Simulation summary

| Crystal | Space group | System | Method | Remark | Result | lab value |
|---|---|---|---|---|---|---|
| LaCaBa₁₀ | I4/mmm, tetragonal | - | PBEsol | - | lattice parameter along the a axis 6.626 Å; lattice parameter c 29.32 Å; ρ 4.005 g/cm3; average nearest-neighbor distance 4.071 Å | - |
| interface of Cd₀.₈₁₂₅Mg₀.₁₈₇₅S₀.₈₁₂₅Se₀.₁₈₇₅ with In₀.₂₅Al₀.₆₂₅Ga₀.₁₂₅As₀.₈₁₂₅Sb₀.₁₈₇₅ on a (110) InP substrate | - | - | HSE06 + SOC | this method failed a lab check: barrier for electrons | barrier height for electrons going from Cd₀.₈₁₂₅Mg₀.₁₈₇₅S₀.₈₁₂₅Se₀.₁₈₇₅ to In₀.₂₅Al₀.₆₂₅Ga₀.₁₂₅As₀.₈₁₂₅Sb₀.₁₈₇₅ 0.712 eV | - |
| CdBeSi₂P₄ | I4̄, tetragonal | Hᵢ center | r2SCAN with HSE06 band edges | - | (+1/-1) level relative to the valence band maximum 1.39 eV; (+1/-1) level's depth below the conduction band minimum 0.66 eV | - |
| PbSiTeO₆ | P312, trigonal | on the lattice of PbGeTeO6 | PBEsol | - | lowest optical phonon frequency at Γ (imaginary shown as negative) 70.38 cm-1; mean clamped-ion dielectric constant 4.474; polarization-averaged long-wavelength refractive index 2.115; optical birefringence (extraordinary minus ordinary) -0.053 | - |
| BiAu₃Ca₄ | I4/mmm, tetragonal | - | r²SCAN | - | reflectance at 450 nm 52 %; reflectance at 550 nm 65 %; reflectance at 633 nm 68 %; reflectance at 650 nm 69 % | - |
| SrCo4B4 | P42/n | - | r2SCAN + SOC | - | orbital moment per Co atom (M ∥ c) 0.014 μB | - |
| TiSi(110) (Pnma)/AgCl(100) (Fm3̄m) stack | - | - | r2SCAN+rVV10 | this method failed a lab check: work of separation | work of separation 1.42 J/m^2 | - |
| Sn₃Rh₂S₃ | R3̄, rhombohedral | - | r2SCAN shifted to the HSE06 gap | - | long-wavelength limit of the optical refractive index n∞ 3.67; optical permittivity ε_opt 13.5; optical constant n at 589 nm 4.68; birefringence in the long-wavelength limit 0.002; birefringence at 589 nm 0.062; E_onset (direct absorption, α = 1/μm) 1.13 eV | - |
| TiMn₂Si | I4/mmm, tetragonal | (110) slab | r²SCAN | - | surface energy per unit area 1.81 J/m^2 | - |
| ZrScO₂N | Ibca, orthorhombic | - | r2SCAN+rVV10 | - | ρ 4.86 g/cm3; energy above the lowest-energy combination of other phases 40 meV per atom; cohesive energy of the solid 7.29 eV per atom | - |
| Be₂MgN₂ | I4/mcm, tetragonal | - | r2SCAN+rVV10 | - | atomic volume 8.9 Å³ per atom | Be2MgN2 (P-3m1): volume 7.70 Å³/atom (diffraction) |
| CuPt₂Mg | Cmmm, orthorhombic | - | r²SCAN | - | orbital-resolved DOS at EF for Pt 5d (eV⁻¹ per Pt atom) 0.30; orbital-resolved DOS at EF for Cu 3d (eV⁻¹ per Cu atom) 0.25 | - |
| zincblende CdTe | - | As_Te-Ag_Cd associate | HSE06 | the host may rearrange around Ag_Cd–As_Te(0) | binding energy Eb (neutral pair from neutral constituents, isolated defects minus complex) 0.64 eV | - |
| Ga₃Sc₅ | P6₃/mcm, hexagonal | (0001) slab, 2 Sc termination above Sc₃Ga₃ | r²SCAN | - | work function φ 2.60 eV | - |
| Ir₂V₄CN | P3̄m1, trigonal | - | r²SCAN | - | free-carrier plasma frequency 4.79 eV; Fermi-surface rms average of vF 4.37 ×10⁵ m/s; product of electrical resistivity ρ and carrier mean free path λ 9.95 ×10⁻¹⁶ Ω m²; smallest principal plasma frequency 3.47 eV; largest intraband plasma frequency 5.33 eV; ρ × λ (best axis) 8.16 ×10⁻¹⁶ Ω m² | - |
| TaFeNi₂O₆ | R3, rhombohedral | - | r2SCAN+U | - | ΔE to next VB (same spin) 0.00 eV | - |
| PCl₅ | P4/n, tetragonal | - | r2SCAN+rVV10 shifted to the HSE06 gap | - | E_onset (direct absorption, α = 1/μm) 4.00 eV; computed energy difference ΔE (absorption onset minus band gap) 0.83 eV; E_onset (direct absorption, α = 10/μm) 4.14 eV; direct-transition absorption coefficient α(589 nm) 0.00 per μm; theoretical maximum power conversion efficiency of a 0.5 μm thick solar cell from direct absorption 0.7 % | - |
| interface of Ge with Ge0.75Si0.25 on a (001) Ge0.75Si0.25 substrate | - | - | HSE06 + SOC | - | barrier height for electrons going from Ge to Ge0.75Si0.25 -0.0333 eV; barrier height for holes going from Ge to Ge0.75Si0.25 0.254 eV; computed band gap Eg of Ge 0.704 eV; computed band gap Eg of Ge0.75Si0.25 0.925 eV | - |
| TaTi₂Sc₃N₆ | C2/m, monoclinic | - | r²SCAN | - | density of states at the Fermi energy 0.33 per eV per atom | - |
| CuK₃O₃ | P1̄, triclinic | (100) slab | r2SCAN+U | - | surface energy per unit area 0.45 J/m^2 | - |
| amorphous In62Hf30Sn8 oxide | - | - | r2SCAN+rVV10 | a learned potential made the glass; this method failed its lab check; its conductivities tend to be low | harmonic (Allen-Feldman) thermal conductivity at 600 K 0.941 W m⁻¹ K⁻¹ | - |
| chalcostibite CuSbS₂ | - | -1.5% uniaxial strain along [100] | PET-MAD-S 1.6 (machine-learned potential) | - | strain energy 1.409 meV per atom; stress along the uniaxial loading direction (positive for tension) -1.444 GPa | - |
| C16H13ClO2S | P-1 | F on O's site, site 2i at 0.31 0.68 0.3, in equilibrium with the phases into which the crystal would decompose | r2SCAN+rVV10 with HSE06 band edges | - | energy of formation for net charge +1 with the electron chemical potential at the VBM -0.09 eV; energy of formation for net charge 0 with the electron chemical potential at the VBM 0.63 eV; energy of formation for net charge -1 with the electron chemical potential at the VBM 2.30 eV | - |
| GaInBP₃ | P3m1, trigonal | -3% uniaxial strain along [0001] | PBEsol | - | mean ε_trans 0.829 % | - |